Computed values

Within DFT (PBE), ZrHfO4 (I4_1/a) is found to have an electron band mass of 0.87 m₀. In the lab, Mg (P63/mmc) shows a bulk modulus of 35.4 GPa (hcp, polycrystal). Within DFT (PBEsol), hexagonal close-packed magnesium is found to have a B0 of 38 GPa. Ra3SrTh2O8 (Cm) was studied in r2SCAN meta-GGA, where its ΔEf equals -3.28 eV/atom. Experiment gives unstrained CaF2 (Fm-3m) a volume of 13.59 Å³/atom (298 K, diffraction). fluorite calcium fluoride (uniaxial strain ∥ [001]: +1%) was studied in PBEsol+D3(BJ), where its average volume per atom equals 13.1 Å³ per atom. In the lab, InS (Pnnm) shows a density of 5.18 g/cm³. Within r2SCAN+rVV10, indium monosulfide (InS) (I4/mmm) is found to have a ρ_calc of 5.54 g/cc and a cohesive energy of the solid of 3.54 eV/atom. Within r2SCAN+rVV10, LaBi2O4Cl (P4/mmm) is found to have a ρ_calc of 7.76 g/cc, an energy relative to competing phases of -57 meV/atom and a cohesive energy of the solid of 5.00 eV/atom. Experiment gives unstrained KTaO3 (Pm-3m) a volume of 12.69 Å³/atom (298 K, diffraction). perovskite potassium tantalate (uniaxial strain ∥ [001]: -1.5%) was studied in r2SCAN meta-GGA, where its average volume per atom equals 12.6 Å³ per atom. MgCuBi (F-43m) (lattice parameters set to MgCuSn values) was studied in DFT (PBEsol), where its lowest zone-center optical phonon frequency (negative if imaginary) equals 168.5 cm-1. Cs2NaAlH6 (Fm-3m) was studied in r2SCAN+rVV10, where its calculated E_gap equals 2.77 eV. famatinite-type InGa3P4 was studied in GFN1-xTB (tight binding), where its average volume per atom equals 23.1 Å³ per atom. ScHf2TiN5 (Cm) was studied in r2SCAN meta-GGA, where its ΔEf equals -1.89 eV/atom. Within HSE06 hybrid DFT, Na3Ac2Ta3O12 (R-3) is found to have a calculated direct band gap of 4.85 eV, a ρ_calc of 7.97 g/cc and an energy relative to competing phases of 38 meV/atom. Within r2SCAN+U, K3Ni2F8 (Cmmm) is found to have a magnetic moment of 0.00 μ_B/atom. Experimentally, Mo0.25W0.75S2 (alloy, P63/mmc) has an optical gap of 1.9 eV (1 layer, reflectance contrast at room temperature). Vac_S[0] (site 3 of 4) in W3MoS8 (P-6m2) (48-atom supercell) was studied in HSE06@PBE, where its calculated largest spacing between adjacent energy levels near the Fermi level equals 0.917 eV and its calculated energy separation between the highest filled and lowest empty states equals 0.917 eV. Ba2La5Cu12 (R-3m) was studied in r2SCAN meta-GGA, where its average volume per atom equals 23.6 Å³ per atom. Within RPBE, RuCu2Al (P-3m1) (remark: doubtful) is found to have a mean magnitude of the group velocity on the Fermi surface of 3.040 10⁵ m/s. SnWO5 (I4mm) was studied in DFT (PBE), where its calculated Eg (direct) equals 2.337 eV. Experimentally, unstrained BP (zincblende, F-43m) has an electron mass of 0.67 m_e (300 K). Within WC, zinc-blende BP (F-43m) (-4.5% biaxial strain in the (111) plane) is found to have an electron band mass of 0.35 m₀. ThRhGa (P-62m) was studied in r2SCAN+rVV10, where its ωp (maximum over directions) equals 3.86 eV and its plasma frequency anisotropy (ωp,max − ωp,min) equals 0.90 eV. Cs2PtCl4F (P4/mmm) was studied in r2SCAN+rVV10, where its calculated Kane energy EP of the lowest direct interband transition equals 0.00 eV. RaCaSn (Pnma) was studied in DFT (PBE), where its ρ_calc equals 5.28 g/cc and its cohesive energy of the solid equals 2.74 eV/atom. Na2Ca5I12 (C2/m) was studied in r2SCAN meta-GGA, where its calculated E_gap equals 4.03 eV. Within r2SCAN, for the best-conducting or the mean polarisation, YNiSi (I4_1md) (remark: above a zero of ε1 at 2.97 eV that is too damped to count) is found to have an energy ħω_pl of the lowest plasma resonance (highest-conductivity or mean polarisation) of 15.37 eV. Sr2PdH2O2 (I4/mmm) was studied in r2SCAN meta-GGA, where its ρ_calc equals 5.86 g/cc, its energy relative to competing phases equals 93 meV/atom, its cohesive energy of the solid equals 4.24 eV/atom and its electronic density of states at the Fermi level N(EF) equals 0.17 per eV per atom.